Formula, Symmetry, measured, Method, Cell volume per atom [A^3/atom]
orthorhombic C4H9NO3, "P212121, No. 19", "volume 7.80 Å³/atom (12 K, diffraction)", r²SCAN+rVV10, 8.1